Simulation summary

BaHgO2 (R-3m); r2SCAN, harmonic; lowest Γ-point optical phonon frequency (r2SCAN, negative if imaginary): 77 1/cm; ω_max(Γ) (r2SCAN, no LO-TO splitting): 643 1/cm; DFT (r2SCAN) frequency of the lowest-lying period-doubling lattice mode (imaginary taken as negative): 19 1/cm; frequency of the most unstable phonon mode from r2SCAN (negative, or 0 if all modes are stable): 0 1/cm; ω_max (r2SCAN): 708 1/cm; first moment of the normalized r2SCAN phonon density of states: 222 1/cm
intermetallic Sc2Au4ZnAl (No. 123); r2SCAN, harmonic; lowest Γ-point optical phonon frequency (r2SCAN, negative if imaginary): 25 1/cm; ω_max(Γ) (r2SCAN, no LO-TO splitting): 252 1/cm; DFT (r2SCAN) frequency of the lowest-lying period-doubling lattice mode (imaginary taken as negative): -2 1/cm; ω_max (r2SCAN): 260 1/cm
Hf3TaWReB4 (Pm); r2SCAN, harmonic; lowest Γ-point optical phonon frequency (r2SCAN, negative if imaginary): 126 1/cm; ω_max(Γ) (r2SCAN, no LO-TO splitting): 635 1/cm; DFT (r2SCAN) frequency of the lowest-lying period-doubling lattice mode (imaginary taken as negative): 87 1/cm; frequency of the most unstable phonon mode from r2SCAN (negative, or 0 if all modes are stable): 0 1/cm; ω_max (r2SCAN): 637 1/cm; first moment of the normalized r2SCAN phonon density of states: 311 1/cm
Nb6InSi (F4132); r2SCAN, harmonic; lowest Γ-point optical phonon frequency (r2SCAN, negative if imaginary): 99 1/cm; ω_max(Γ) (r2SCAN, no LO-TO splitting): 297 1/cm; DFT (r2SCAN) frequency of the lowest-lying period-doubling lattice mode (imaginary taken as negative): 67 1/cm; ω_max (r2SCAN): 297 1/cm; first moment of the normalized r2SCAN phonon density of states: 162 1/cm; first phonon band gap edge ratio from r2SCAN (upper/lower, 1 when there is no gap): 1.33
wurtzite AlN (No. 186); r2SCAN, harmonic; lowest Γ-point optical phonon frequency (r2SCAN, negative if imaginary): 250 1/cm; ω_max(Γ) (r2SCAN, no LO-TO splitting): 740 1/cm; DFT (r2SCAN) frequency of the lowest-lying period-doubling lattice mode (imaginary taken as negative): 181 1/cm; frequency of the most unstable phonon mode from r2SCAN (negative, or 0 if all modes are stable): 0 1/cm; ω_max (r2SCAN): 924 1/cm; first moment of the normalized r2SCAN phonon density of states: 532 1/cm; vs expt.: AlN (F-43m): highest zone-centre phonon 646 cm⁻¹ (film, infrared spectroscopic ellipsometry)